Calculations on Ca2Co3Au (R-3m) with PBEsol+DMFT yield an electronic heat capacity coefficient γ of 147.36 mJ/(mol K²).
Calculations on a (112̄0)-oriented Al₄PtRu₃ surface (R3̄m, rhombohedral) (4.2 Å thick film) with PBEsol+DMFT yield an electronic heat capacity coefficient γ of 31.488 mJ/(mol K²).
With PBEsol+DMFT, we obtain for CCr₂PtW (P4/mmm, tetragonal) an electronic heat capacity coefficient γ of 20.840 mJ/(mol K²).
Calculations on Co₅W (Amm2, orthorhombic) (using the WIr₅ cell parameters) with PBEsol+DMFT yield an electronic heat capacity coefficient γ of 169.50 mJ/(mol K²).
With PBEsol+DMFT, we obtain for Pt₇V (Fm3̄m, cubic) an electronic heat capacity coefficient γ of 48.320 mJ/(mol K²).
With PBEsol+DMFT, we obtain for TaTiW₆ (P4/mmm, tetragonal) an electronic heat capacity coefficient γ of 9.720 mJ/(mol K²).
With PBEsol+DMFT, we obtain for ordered W₁.₅Mo₀.₅Cr (P4/mmm, tetragonal) an electronic heat capacity coefficient γ of 4.242 mJ/(mol K²).
With PBEsol+DMFT, we obtain for Co₄Rh (I4/m, tetragonal) an electronic heat capacity coefficient γ of 53.20 mJ/(mol K²).
Calculations on Ti2ZrC (P63/mmc) with PBEsol+DMFT yield an electronic heat capacity coefficient γ of 6.964 mJ/(mol K²).
Calculations on Al₃PtTaTi (P6₃mc, hexagonal) with PBEsol+DMFT yield an electronic heat capacity coefficient γ of 12.456 mJ/(mol K²).
Calculations on Co₂NiTi (P4/mmm, tetragonal) with PBEsol+DMFT yield an electronic heat capacity coefficient γ of 19.068 mJ/(mol K²).
Calculations on AlN₂Ti₇ (Fm3̄m, cubic) with PBEsol+DMFT yield an electronic heat capacity coefficient γ of 44.27 mJ/(mol K²).
With PBEsol+DMFT, we obtain for Ni₇Re (Fm3̄m, cubic) an electronic heat capacity coefficient γ of 45.336 mJ/(mol K²).
Calculations on 1T-NbS₂ (P3̄m1, trigonal) with PBEsol+DMFT yield an electronic heat capacity coefficient γ of 5.409 mJ/(mol K²). As measured, NbS2 (P63/mmc) has a Sommerfeld coefficient of 18.39 mJ/(mol K²) (below 10 K, from the heat capacity, on a polycrystal).
Calculations on the (0001) surface of Co3Pd (P63/mmc) (8.2 Å film) with PBEsol+DMFT yield an electronic heat capacity coefficient γ of 161.88 mJ/(mol K²).
Calculations on a (101̄0)-oriented GaLaNi₂ surface (P6₃/mmc, hexagonal) (7.2 Å thick film) with PBEsol+DMFT yield an electronic heat capacity coefficient γ of 12.436 mJ/(mol K²).
Calculations on Co₂NiPt (P4/mmm, tetragonal) (-2.4% isotropic strain within the (001) plane) with PBEsol+DMFT yield an electronic heat capacity coefficient γ of 93.64 mJ/(mol K²).
With PBEsol+DMFT, we obtain for BaCoFeP₂ (F222, orthorhombic) an electronic heat capacity coefficient γ of 6.010 mJ/(mol K²).
With PBEsol+DMFT, we obtain for CoNi2InSb (P-6m2) an electronic heat capacity coefficient γ of 17.180 mJ/(mol K²).
With PBEsol+DMFT, we obtain for CoV (Pm3̄m, cubic) (using the VRu cell parameters) an electronic heat capacity coefficient γ of 40.80 mJ/(mol K²).
Calculations on YNi2Ga (P63/mmc) (-3% biaxial strain in the (0001) plane) with PBEsol+DMFT yield an electronic heat capacity coefficient γ of 6.132 mJ/(mol K²).
With PBEsol+DMFT, we obtain for Co₂CuNiSn₄ (C2/m, monoclinic) an electronic heat capacity coefficient γ of 15.184 mJ/(mol K²).
Calculations on the (110) surface of CoPt4 (I4/m) (4.3 Å film) with PBEsol+DMFT yield an electronic heat capacity coefficient γ of 133.35 mJ/(mol K²).
Calculations on Co₂In₃Ni (P4/mmm, tetragonal) with PBEsol+DMFT yield an electronic heat capacity coefficient γ of 23.520 mJ/(mol K²).
With PBEsol+DMFT, we obtain for Ti (Fd3̄m, cubic) an electronic heat capacity coefficient γ of 19.39 mJ/(mol K²). Experimentally, Ti (P63/mmc) has a Sommerfeld coefficient of 3.24 mJ/(mol K²) (normal state, low-temperature specific heat).
With PBEsol+DMFT, we obtain for a (100)-oriented Co₈Rh surface (I4/mmm, tetragonal) (3.7 Å thick film) an electronic heat capacity coefficient γ of 217.08 mJ/(mol K²).
With PBEsol+DMFT, we obtain for Mn₅Pt (Pmmm, orthorhombic) (using the Mn₅Co cell parameters) an electronic heat capacity coefficient γ of 20.046 mJ/(mol K²).
Calculations on Hf₂OTi₂ (P4/mmm, tetragonal) with PBEsol+DMFT yield an electronic heat capacity coefficient γ of 9.860 mJ/(mol K²).
With PBEsol+DMFT, we obtain for MoTe₄V (P6̄m2, hexagonal) (-4.5% strain along [11̄00], no Poisson relaxation) an electronic heat capacity coefficient γ of 18.870 mJ/(mol K²).
Calculations on C₅Nb₂VW₂ (P3m1, trigonal) with PBEsol+DMFT yield an electronic heat capacity coefficient γ of 15.50 mJ/(mol K²).
With PBEsol+DMFT, we obtain for a (112̄0)-oriented TaTiW surface (P3m1, trigonal) (4.5 Å thick film) an electronic heat capacity coefficient γ of 13.242 mJ/(mol K²).
With PBEsol+DMFT, we obtain for CGaMnZr (P6̄m2, hexagonal) an electronic heat capacity coefficient γ of 15.976 mJ/(mol K²).